First-principles data

compound  space group  system  experiment  method  result
ZrHf$_{4}$Co  P4/mmm, tetragonal  -  -  HSE12  density of states within about 0.2 eV of the Fermi level 0.653 states/eV per atom
CaF$_{2}$(111) [Fm$\bar{3}$m]/TeO$_{3}$(0001) [R$\bar{3}$c] junction, fit 2  -  -  -  r²SCAN+rVV10 with HSE06 band edges  valence offset (film less substrate) 1.13 eV; conduction offset (film less substrate) 7.47 eV
Ca$_{3}$UO$_{6}$  R$\bar{3}$, rhombohedral  p-type transport  -  r²SCAN + spin-orbit coupling  Seebeck coefficient at 900 K (doping 1e+18 per cm³) 786 μV/K; Seebeck coefficient at 900 K (doping 1e+19 per cm³) 588 μV/K; Seebeck coefficient at 900 K (doping 1e+20 per cm³) 390 μV/K; Seebeck coefficient at 900 K (doping 1e+21 per cm³) 194 μV/K
Ni$_{7}$Al(100) slab  I4/mmm, tetragonal  8.7 Å slab  -  r²SCAN+rVV10  work function 4.9 eV
RbDyO$_{2}$  P6$_{3}$/mmc, hexagonal  -  RbDyO2 (R-3m): volume 16.96 Å³/atom (diffraction)  HSE06  volume 17 Å³/atom
TiV$_{2}$Pt  P4$_{2}$/mmc, tetragonal  -  -  r2SCAN  volume 14 Å³/atom
Mo2Mn4Al3C3  C2/c  -  -  r2SCAN  mean Bader charge (Mo) 0.63 e; mean Bader charge (Mn) 0.36 e; mean Bader charge (Al) 0.51 e; mean Bader charge (C) -1.41 e
CsBiZn$_{2}$Br$_{8}$  R$\bar{3}$, rhombohedral  -  -  r²SCAN+rVV10  energy above hull 27 meV/atom; cohesive energy 2.67 eV/atom; density 4.78 g/cm³; formation energy with spin-orbit coupling -1.091 eV/atom